1. lithium niobite (LiNbO2), at 4 gigapascals: HSE06@PBE calculated smallest direct gap 2.466 eV
2. wurtzite BeO in P63mc: r2SCAN+D3(BJ) calculated smallest direct gap 8.499 eV; vs experiment: band gap = 10.5 eV (300 K, average over anisotropy)
3. BN in F-43m, +1.2% uniaxial deformation along [110]: HSE03 calculated smallest direct gap 10.10 eV; vs experiment: BN (hexagonal (layered), P63/mmc): smallest direct gap = 6.42 eV (film, 300 K, photocurrent excitation spectroscopy)
4. ZnO: PBEsol calculated smallest direct gap 0.681 eV; vs experiment: band gap = 3.3 eV (298 K)
5. NaNCO in R3m, at 4 gigapascals: GW (G0W0@PBE) calculated smallest direct gap 8.019 eV
6. ordered Hf0.5Ti0.5O2 in Pmn21: HSE06 calculated smallest direct gap 5.101 eV
7. ordered Sc0.5Ga0.5N in P3m1, cell parameters taken from ScInN2: HSE06 calculated smallest direct gap 2.486 eV
8. ordered Mg0.5Zn0.5O in P3m1, +1.5% biaxial strain in (0001), no Poisson relaxation: HSE06@PBE calculated smallest direct gap 3.497 eV; vs experiment: Mg0.5Zn0.5O (alloy, P63mc): band gap = 4.5 eV (film)